Mn4Co3Ru (Pmmm, No. 47) was studied in DFT-r2SCAN, where its unscreened free-carrier plasma energy ħω_p equals 3.82 eV, its unscreened plasma energy (minimum over polarisation directions) equals 3.19 eV, its solar absorptance α_s (opaque) equals 41 %, its visible light transmittance of a 10 nm film equals 21 %, its spectral width of the indefinite-permittivity range equals 0.00 eV and its average interband contribution to Im(ε) in the 800–2500 nm range equals 43. Cs8HBr4Cl3 (R-3m) was studied in r²SCAN+rVV10, where its hydrogen electric field gradient (V_zz) equals -0.006 ×10²¹ V/m², its H quadrupolar asymmetry parameter η_Q equals 0.00, its H quadrupolar coupling constant C_Q (absolute value) equals 0.0004 MHz, its highest NQR transition frequency for H equals 0.0003 MHz, its chlorine electric field gradient (V_zz) equals -0.27 ×10²¹ V/m² and its Cl quadrupolar asymmetry parameter η_Q equals 0.65. Within DFT-r2SCAN, half-Heusler HfNiSi (temperature: 300) is found to have a c-axis phonon thermal conductivity κ_ph at T = 300 K (Boltzmann transport equation, r²SCAN meta-GGA) of 29.94 W/mK. Within DFT-r2SCAN, Zr3Co5B2 (P4/mbm, No. 127) is found to have an electronic DOS at the Fermi energy of 0.45 per eV per atom. Ti2FeNi9 (P4/mmm, No. 123) was studied in DFT-r2SCAN, where its elastic stiffness constant C11 equals 305 GPa, its elastic stiffness constant C12 equals 168 GPa, its elastic stiffness constant C13 equals 165 GPa, its elastic stiffness constant C33 equals 308 GPa, its elastic stiffness constant C44 equals 143 GPa and its elastic stiffness constant C66 equals 141 GPa. CaZnFe2Ti4O12 (Immm, No. 71) was studied in r²SCAN+U, where its shear elastic modulus equals 114 GPa and its Young's modulus of elasticity equals 290 GPa. Pd6CoAl2 (Fmmm) (+2% biaxial strain in the (001) plane) was studied in DFT-r2SCAN, where its calculated bandgap equals 0.0 eV. Cu8Ti15NbO40 (P1, No. 1) was studied in DFT-HSE06, where its maximum local moment m_max equals 0.77 Bohr magnetons, its volume magnetization μ_0M equals 0.05 T and its energy advantage of parallel spin alignment over the best alternative arrangement equals -2 meV per magnetic atom. Within r²SCAN+U, Cu2(OH)3Cl (P21/c, No. 14) is found to have a cell volume per atom of 10 Å3/atom. In experiments on it, the volume is 10.45 Å³/atom (diffraction). Yb2Cu2In (P4/mbm, No. 127) was studied in DFT-r2SCAN, where its unscreened free-carrier plasma energy ħω_p equals 3.59 eV, its unscreened plasma energy (minimum over polarisation directions) equals 3.49 eV, its lowest plasmon frequency equals 12.33 eV, its plasmonic quality factor −ε_1/ε_2 at 633 nm equals 0.62, its solar absorptance α_s (opaque) equals 33 % and its visible light transmittance of a 10 nm film equals 32 %. Within DFT-r2SCAN, Cs2RbKClF3 (Pm) is found to have a relative permittivity ε_r (electronic contribution, averaged over directions) of 2.198 and a long-wavelength refractive index n_∞ averaged over polarisation directions of 1.483. BaMn(SeO4)2 (R-3, No. 148) was studied in r²SCAN+U, where its centroid of the Ba-projected phonon DOS equals 80 cm-1, its centroid of the Mn-projected phonon DOS equals 182 cm-1, its centroid of the Se-projected phonon DOS equals 335 cm-1 and its centroid of the O-projected phonon DOS equals 436 cm-1.